Compound & Symmetry & System & lab value & Functional & Result \\
\hline
Ca$_{2}$PI & R3m, #160 & - & - & PET-OMAD-S (machine-learned potential) & arithmetic mean of the Voigt and Reuss shear moduli 13.38 GPa; Hill Young's modulus E$_{H}$ 35.36 GPa; elastic tensor component C$_{11}$ 67.95 GPa; elastic tensor component C$_{12}$ 19.93 GPa; elastic tensor component C$_{13}$ 15.84 GPa; elastic tensor component C$_{33}$ 59.76 GPa \\
BeMn$_{3}$O$_{6}$ & R3, #146 & - & - & PBEsol & arithmetic mean of the Voigt and Reuss shear moduli 89.95 GPa; Hill Young's modulus E$_{H}$ 217.2 GPa; elastic tensor component C$_{11}$ 330.4 GPa; elastic tensor component C$_{12}$ 80.27 GPa; elastic tensor component C$_{13}$ 48.85 GPa; elastic tensor component C$_{33}$ 165.7 GPa \\
Na$_{3}$VBr$_{6}$ & C2, #5 & - & - & PET-OMat-S (machine-learned potential) & arithmetic mean of the Voigt and Reuss shear moduli 4.65 GPa; Hill Young's modulus E$_{H}$ 11.91 GPa; Hill-averaged Poisson ratio 0.280; longitudinal sound velocity v$_{l}$ (polycrystalline) 2.173 km/s; isotropic aggregate V$_{S}$ 1.201 km/s; Debye characteristic temperature from elastic data 127.0 K \\
vanadium aluminium carbide & R$\bar{3}$m, #166 & - & V2AlC (211 MAX phase, P63/mmc): Poisson's ratio = 0.2; V2AlC (P63/mmc): shear modulus = 116 GPa, Young's modulus = 277 GPa (polycrystal, ultrasonic speeds of sound), longitudinal speed of sound = 7.989 km/s (polycrystal, ultrasonic speeds of sound), transverse speed of sound = 4.91 km/s (by ultrasonic pulse echo, on a polycrystal) & PET-OMat-S (machine-learned potential) & arithmetic mean of the Voigt and Reuss shear moduli 76.06 GPa; Hill Young's modulus E$_{H}$ 195.4 GPa; total energy with respect to the P63/mmc structure 71.51 meV/atom; Hill-averaged Poisson ratio 0.285; longitudinal sound velocity v$_{l}$ (polycrystalline) 7.277 km/s; isotropic aggregate V$_{S}$ 3.992 km/s \\
Ti$_{2}$Nb$_{2}$VFe & C2/m, #12 & - & - & PET-OMat-S (machine-learned potential) & arithmetic mean of the Voigt and Reuss shear moduli 60.94 GPa; Hill Young's modulus E$_{H}$ 162.3 GPa; maximum phonon frequency at Γ (simulation cell) 364.7 cm-1; mixing energy relative to Ti$_{2}$V$_{3}$Fe and Ti$_{2}$Nb$_{3}$Fe in the R$\bar{3}$m structure 19.26 meV/atom; Hill-averaged Poisson ratio 0.332; longitudinal sound velocity v$_{l}$ (polycrystalline) 6.048 km/s \\
cinnabar (HgS) & P3221 & - & C11 = 35 GPa (α (cinnabar)), C12 = 7.02 GPa (cinnabar, single crystal), C13 = 8.66 GPa (cinnabar, single crystal), C33 = 48.6 GPa (α (cinnabar)) & r2SCAN & arithmetic mean of the Voigt and Reuss shear moduli 11.23 GPa; Hill Young's modulus E$_{H}$ 27.78 GPa; elastic tensor component C$_{11}$ 29.25 GPa; elastic tensor component C$_{12}$ 7.59 GPa; elastic tensor component C$_{13}$ 11.67 GPa; elastic tensor component C$_{33}$ 42.13 GPa \\
WIr$_{5}$ & Amm2, #38 & - & - & PET-MAD-S 1.6 (machine-learned potential) & arithmetic mean of the Voigt and Reuss shear moduli 154.1 GPa; Hill Young's modulus E$_{H}$ 389.3 GPa; Hill-averaged Poisson ratio 0.263; longitudinal sound velocity v$_{l}$ (polycrystalline) 4.692 km/s; isotropic aggregate V$_{S}$ 2.660 km/s; Debye characteristic temperature from elastic data 360.7 K \\
TiPdAu$_{2}$ & Pmmn, #59 & - & - & MACE-MPA-0 (machine-learned potential) & arithmetic mean of the Voigt and Reuss shear moduli 52.65 GPa; Hill Young's modulus E$_{H}$ 142.6 GPa; Hill-averaged Poisson ratio 0.354; longitudinal sound velocity v$_{l}$ (polycrystalline) 4.109 km/s; isotropic aggregate V$_{S}$ 1.954 km/s; Debye characteristic temperature from elastic data 257.0 K \\
Ba$_{3}$PtPd$_{4}$Au$_{4}$ & C2/m, #12 & 1/1 SL & - & PET-OMat-S (machine-learned potential) & arithmetic mean of the Voigt and Reuss shear moduli 30.85 GPa; Hill Young's modulus E$_{H}$ 82.22 GPa; maximum phonon frequency at Γ (simulation cell) 169.4 cm-1; Hill-averaged Poisson ratio 0.333; longitudinal sound velocity v$_{l}$ (polycrystalline) 3.291 km/s; isotropic aggregate V$_{S}$ 1.648 km/s \\
CaCdSe$_{2}$ & R$\bar{3}$m, #166 & - & - & AM05 & arithmetic mean of the Voigt and Reuss shear moduli 29.95 GPa; Hill Young's modulus E$_{H}$ 76.90 GPa; elastic tensor component C$_{11}$ 101.1 GPa; elastic tensor component C$_{12}$ 39.34 GPa; elastic tensor component C$_{13}$ 41.49 GPa \\
CsAcF$_{4}$ & P4/mmm, #123 & - & - & PBEsol & arithmetic mean of the Voigt and Reuss shear moduli 23.49 GPa; Hill Young's modulus E$_{H}$ 61.20 GPa; elastic tensor component C$_{11}$ 103.3 GPa; elastic tensor component C$_{12}$ 32.22 GPa; elastic tensor component C$_{13}$ 29.77 GPa \\
Zn2SnTe2Se2 & P2 & - & - & PET-MAD-S 1.6 (machine-learned potential) & arithmetic mean of the Voigt and Reuss shear moduli 21.14 GPa; Hill Young's modulus E$_{H}$ 53.42 GPa; maximum phonon frequency at Γ (simulation cell) 212.9 cm-1; mixing energy relative to Zn$_{2}$SnSe$_{4}$ and Zn$_{2}$SnTe$_{4}$ in the P$\bar{4}$2m structure 12.78 meV/atom; Hill-averaged Poisson ratio 0.263; longitudinal sound velocity v$_{l}$ (polycrystalline) 3.481 km/s \\
Y$_{2}$Zn$_{2}$Cd & P4/mbm, #127 & at the lattice parameters of Y$_{2}$Zn$_{2}$In & - & PET-OMAD-S (machine-learned potential) & arithmetic mean of the Voigt and Reuss shear moduli 29.83 GPa; Hill Young's modulus E$_{H}$ 77.27 GPa; elastic tensor component C$_{11}$ 100.9 GPa; elastic tensor component C$_{12}$ 33.47 GPa; elastic tensor component C$_{13}$ 54.08 GPa; elastic tensor component C$_{33}$ 81.61 GPa \\
SrCd$_{2}$F$_{6}$ & P$\bar{3}$1m, #162 & - & - & SevenNet-0 (machine-learned potential) & arithmetic mean of the Voigt and Reuss shear moduli 19.01 GPa; Hill Young's modulus E$_{H}$ 51.51 GPa; elastic tensor component C$_{11}$ 92.54 GPa; elastic tensor component C$_{12}$ 57.37 GPa; elastic tensor component C$_{13}$ 50.04 GPa; elastic tensor component C$_{33}$ 57.99 GPa \\
C$_{6}$H$_{8}$Br$_{4}$Hg$_{2}$N$_{2}$ & P$\bar{1}$, #2 & - & - & PET-MAD-S 1.6+D3(BJ) (machine-learned potential) & arithmetic mean of the Voigt and Reuss shear moduli 5.36 GPa; Hill Young's modulus E$_{H}$ 14.00 GPa; Hill-averaged Poisson ratio 0.306 \\
B$_{2}$NP & Pmn2$_{1}$, #31 & - & - & PBEsol & arithmetic mean of the Voigt and Reuss shear moduli 205.3 GPa; Hill Young's modulus E$_{H}$ 473.8 GPa; Hill-averaged Poisson ratio 0.154; Vickers hardness predicted by an empirical model 31.00 GPa; longitudinal sound velocity v$_{l}$ (polycrystalline) 12.46 km/s \\
PtPd$_{5}$As & P4/mmm, #123 & - & - & MACE-MPA-0 (machine-learned potential) & arithmetic mean of the Voigt and Reuss shear moduli 53.37 GPa; Hill Young's modulus E$_{H}$ 144.1 GPa; elastic tensor component C$_{11}$ 203.1 GPa; elastic tensor component C$_{12}$ 129.9 GPa; elastic tensor component C$_{13}$ 135.9 GPa; elastic tensor component C$_{33}$ 233.6 GPa \\
FrNa2P & Pmmn & - & - & PET-MAD-S 1.6 (machine-learned potential) & arithmetic mean of the Voigt and Reuss shear moduli 8.15 GPa; Hill Young's modulus E$_{H}$ 21.54 GPa; Hill-averaged Poisson ratio 0.321; longitudinal sound velocity v$_{l}$ (polycrystalline) 2.828 km/s; isotropic aggregate V$_{S}$ 1.452 km/s; Debye characteristic temperature from elastic data 152.2 K \\
Pt$_{2}$Cu$_{3}$Al$_{2}$ & R3m, #160 & - & - & PET-OMAD-S (machine-learned potential) & arithmetic mean of the Voigt and Reuss shear moduli 62.37 GPa; Hill Young's modulus E$_{H}$ 165.6 GPa; elastic tensor component C$_{11}$ 246.1 GPa; elastic tensor component C$_{12}$ 124.6 GPa; elastic tensor component C$_{13}$ 98.43 GPa; elastic tensor component C$_{33}$ 306.6 GPa \\
ScIn3Ga2N6 & P3m1 & - & - & MACE-MPA-0+D3(BJ) (machine-learned potential) & arithmetic mean of the Voigt and Reuss shear moduli 50.68 GPa; Hill Young's modulus E$_{H}$ 134.2 GPa; elastic tensor component C$_{11}$ 201.7 GPa; elastic tensor component C$_{12}$ 92.46 GPa; elastic tensor component C$_{13}$ 80.77 GPa; elastic tensor component C$_{33}$ 235.8 GPa \\
CuAgZnSiTe$_{4}$ & I$\bar{4}$, #82 & - & - & PBEsol & arithmetic mean of the Voigt and Reuss shear moduli 21.16 GPa; Hill Young's modulus E$_{H}$ 56.20 GPa; maximum phonon frequency at Γ (simulation cell) 337.4 cm-1; mixing energy relative to Cu$_{2}$ZnSiTe$_{4}$ and Ag$_{2}$ZnSiTe$_{4}$ in the I$\bar{4}$2m structure 2.636 meV/atom; Hill-averaged Poisson ratio 0.328; longitudinal sound velocity v$_{l}$ (polycrystalline) 3.758 km/s \\
LiYTe2 & I41/amd & - & - & LDA & arithmetic mean of the Voigt and Reuss shear moduli 26.89 GPa; Hill Young's modulus E$_{H}$ 67.29 GPa; elastic tensor component C$_{11}$ 121.7 GPa; elastic tensor component C$_{12}$ 19.95 GPa; elastic tensor component C$_{13}$ 15.99 GPa \\
SiSn & P3m1, #156 & - & - & PET-OMat-S (machine-learned potential) & arithmetic mean of the Voigt and Reuss shear moduli 35.11 GPa; Hill Young's modulus E$_{H}$ 86.01 GPa; elastic tensor component C$_{11}$ 101.8 GPa; elastic tensor component C$_{12}$ 32.98 GPa; elastic tensor component C$_{13}$ 21.62 GPa; elastic tensor component C$_{33}$ 113.0 GPa \\
InAl4N5 & R-3m & - & - & PET-OMat-S+D3(BJ) (machine-learned potential) & arithmetic mean of the Voigt and Reuss shear moduli 168.5 GPa; Hill Young's modulus E$_{H}$ 416.1 GPa; elastic tensor component C$_{11}$ 517.9 GPa; elastic tensor component C$_{12}$ 176.7 GPa; elastic tensor component C$_{13}$ 96.71 GPa; elastic tensor component C$_{33}$ 575.9 GPa \\